r2SCAN+rVV10 gives BiTeI (bismuth telluroiodide) (P3m1, #156) a bulk elastic modulus of 21 GPa. Measurements on BiTeI (P3m1) find a bulk modulus of 20.5 GPa (third-order Birch-Murnaghan fit).

r2SCAN predicts that NbPt₂Cu (Pmmn, #59) has a bulk elastic modulus of 242 GPa.